Values from experiment

ThNi2 (P6/mmm, Z = 1, diffraction) was studied experimentally, and its cell volume V equals 52.5 Å³.
As measured, GdRu2Si2 (tetragonal ThCr2Si2-type, I4/mmm, Z = 2, 300 K, neutron powder diffraction) is found to have a cell volume V of 166.8 Å³.
CoTeMoO6 (P21212, Z = 2, 150 K, diffraction) was studied experimentally, and its cell volume V equals 232.9 Å³.
KH (rock salt, Fm-3m, Z = 4) was studied experimentally, and its cell volume V equals 186.2 Å³.
As measured, Li2Pd3B (P4332, 24 atoms per cell) is found to have a cell volume V of 308 Å³.
Cu3Al (Fe3Al type (D0_3), Fm-3m, 16 atoms per cell) was studied experimentally, and its cell volume V equals 198.4 Å³.
As measured, B4C (R-3m, hexagonal axes, Z = 9) is found to have a cell volume V of 328.3 Å³.
As measured, HfRh3 (Pm-3m, Z = 1, experimental value quoted from earlier work) is found to have a cell volume V of 59.87 Å³.
As measured, NaH3SO5 (Cc, 40 atoms per cell, diffraction) is found to have a cell volume V of 433.2 Å³.
As measured, CeAs (NaCl type, Fm-3m, Z = 4) is found to have a cell volume V of 224.5 Å³.
Hg2ClO (C2/c, 32 atoms per cell, diffraction) was studied experimentally, and its cell volume V equals 643.4 Å³.
As measured, USb (Fm-3m, 8 atoms per cell, diffraction) is found to have a cell volume V of 237.3 Å³.
As measured, GeO2 (α-cristobalite type, P41212, 12 atoms per cell) is found to have a cell volume V of 175.8 Å³.
As measured, TeF4 (P212121, Z = 4, diffraction) is found to have a cell volume V of 321.4 Å³.
As measured, UCo (I213, 16 atoms per cell) is found to have a cell volume V of 257 Å³.
As measured, C12H12Cl4N2Pt (P-1, 31 atoms per cell, 173 K, diffraction) is found to have a cell volume V of 362 Å³.